crystal & space group & case & theory & result & experiment \\
\hline
B$_{2}$S$_{2}$O$_{9}$ & #5 & - & r2SCAN+rVV10 and r2SCAN & dimensionless Fröhlich coupling strength for electrons 1.58; electron polaron stabilization energy 197 meV; electron effective mass including polaronic renormalisation 0.88 m_e; α$_{h}$ 3.83; mean polar LO phonon energy 122 meV & - \\
Sc$_{2}$S$_{3}$ & #70 & under an applied pressure of 1 GPa & HSE06 hybrid DFT & longest center-to-vertex distance in the Sc coordination polyhedron 2.596 Å; volumetric change -1.591 % & - \\
D03-ordered Fe$_{3}$Al & - & - & rev-vdW-DF2 & heat of formation -0.19 eV per atom & formation enthalpy -78 kJ/mol (assessed experimental data) \\
Te & R-3 & - & r2SCAN+rVV10 & ∂E$_{g}$/∂p -221 meV/GPa; computed ∂E$_{g}$/∂(ln V) 4.14 eV; computed direct band gap deformation potential ∂E$_{g}$,dir/∂ln V 3.75 eV; B 18.8 GPa & Te (hexagonal, P3121): bulk modulus 23.02 GPa; Te (phase not stated): pressure slope of the gap -160 meV/GPa (electrical measurements, to 2 kbar) \\